Calculated properties

Formula; Symmetry; System; expt.; Method; Remark; Result
Ba4Sb2O; P21/m; -; -; r2SCAN+rVV10; -; "conduction-band effective mass at 7° from the normal to the (001) plane 0.31 m₀; electron mass parallel to the b-axis 0.72 m₀; me* (7° from [100]) 1.1 m₀"
Fe5(PO4)4; P-1; -; -; r²SCAN; -; "shear modulus G 42 GPa; Young's modulus 106 GPa"
Pd₃Cs₂Se₄; Fmmm, orthorhombic; -; -; r²SCAN; -; volume 29.6 Å3/atom
AgNaRb₂F₆; Fm3̄m, cubic; -; -; r²SCAN; -; spacing between the uppermost valence band and the next one of like spin 0.00 eV
CdCu₂SiSe₂S₂; Fmm2, orthorhombic; -; -; r²SCAN; -; "linear pressure coefficient of Eg 58.5 meV/GPa; computed band gap volume deformation potential -4.29 eV; computed logarithmic volume derivative of the minimum direct bandgap -4.29 eV; B 73.4 GPa"
Co₃P₄O₁₆; P2₁/c, monoclinic; -; -; r2SCAN+U; -; "DOS effective mass md* of the conduction band 11 m₀; electron effective density of states (Nc) at 300 K 8.7e+20 cm⁻³; E(next same-spin CB) − E(lowest CB) 0.00 eV; effective mass (holes) 11 m₀; hole DOS effective mass 6.1 m₀; VB effective density of states at 300 K 3.8e+20 cm⁻³"
NiAu3; I4/mmm; -; -; HSE06; -; computed electronic band gap 0.00 eV
Rb₆O₂Se; C2/m, monoclinic; -; -; r2SCAN+rVV10; -; "energy above the ground-state hull 74 meV atom⁻¹; crystal binding energy relative to isolated atoms 2.59 eV per atom; crystal density 3.12 g/cc"
C3H4KN7O; P21; holes; -; r2SCAN + SOC; The holes are so heavy that they may hop rather than move in bands, which the calculation assumes; "Seebeck coefficient at 300 K and a carrier concentration of 1e+18 cm⁻³ 726 μV/K; Seebeck coefficient at 300 K and a carrier concentration of 1e+19 cm⁻³ 528 μV/K; Seebeck coefficient at 300 K and a carrier concentration of 1e+20 cm⁻³ 330 μV/K; Seebeck coefficient at 300 K and a carrier concentration of 1e+21 cm⁻³ 134 μV/K"
CuCeGe; P6₃/mmc, hexagonal; -; -; r²SCAN; -; "unscreened free-electron (Drude) plasma energy 1.54 eV; minimum unscreened ħω_p over polarizations 0.75 eV; lowest plasmon frequency 13.90 eV; absorptance averaged over the solar spectrum in the opaque limit 51 %; visible light transmission (VLT) through a 10 nm film 31 %; spectral width of the indefinite-permittivity range 0.00 eV"
B2 FeCo; -; +1.2% biaxial strain in the (110) plane; unstrained FeCo (Pm-3m): volume 11.66 Å³/atom (diffraction); MACE-MPA-0 (machine-learned potential); -; volume 11.8 Å3/atom
ScOBr on PtO2; -; -; -; r2SCAN+rVV10; -; "binding energy per unit area 12.5 meV/Å^2; vertical distance between the layers 3.03 Å; interface dipole -0.0657 eV"
InSb(P2O7)2; Pna21; -; -; r²SCAN; -; formation energy per atom -2.17 eV per atom
Al₂Mg₂Ba₂Li₂GeSiN₈; P4̄, tetragonal; -; -; r2SCAN+U, at the ground state's structure; -; estimated depth of the Ce³⁺ 5d level below the conduction band edge 0.95 eV
AlNi₂Lu₂; Immm, orthorhombic; -; -; r²SCAN; -; "shear modulus G 45.8 GPa; Young's modulus 120 GPa; lateral contraction ratio ν 0.31; crystal density 9.39 g/cc; B 107 GPa; elastic anisotropy index Aᵁ 0.58"
Ru₅NbHf₄; P4/mmm, tetragonal; -; -; r²SCAN; -; "average Bader volume per Hf atom 12.7 Å^3; average Bader volume per Nb atom 13.7 Å^3; average Bader volume per Ru atom 20.3 Å^3"
NpMnSe₃; Cmcm, orthorhombic; -; -; r²SCAN; -; magnetisation μ0M 0.81 T
Cr₂FeCuO₇; P1, triclinic; -; -; r2SCAN+U; -; "nearest-neighbour Cr–O distance 1.65 Å; nearest-neighbour Fe–O distance 1.92 Å; nearest-neighbour Cu–O distance 1.94 Å"
In₂Ba₃O₆; I4/mmm, tetragonal; +1% biaxial strain in the (110) plane; unstrained In2Ba3O6 (I4/mmm): volume 17.29 Å³/atom (diffraction); PBEsol; -; volume 17.3 Å3/atom
TiCrMgS₄; Imma, orthorhombic; -; -; r²SCAN; "has imaginary modes; without LO-TO splitting"; highest optical phonon frequency at Γ 386 cm^-1
ZnHo₂S₄(100) surface; Pnma, orthorhombic; terminated by Ho over 2 S; -; r²SCAN; 4f levels left out; "occupied surface-state energy referenced to the valence band top 0.34 eV; isotropic surface stress f (tensile positive) -2.6 N/m"
Al₂GaBa₂; C2/m, monoclinic; -; -; r²SCAN; -; density of states at the Fermi level 0.60 per eV per atom
VRhCo4; F-43m; -; -; r²SCAN; doubtful; min. optical phonon freq. at Γ (imag. as negative) 128.5 cm^-1
Cs2KGdAt6; Fm-3m; -; -; r2SCAN+rVV10; -; "cesium electric field gradient (Vzz) 0.00 ×10²¹ V/m²; potassium electric field gradient (Vzz) 0.00 ×10²¹ V/m²; gadolinium electric field gradient (Vzz) 0.00 ×10²¹ V/m²; astatine electric field gradient (Vzz) 19.8 ×10²¹ V/m²; At quadrupolar asymmetry parameter ηQ 0.00"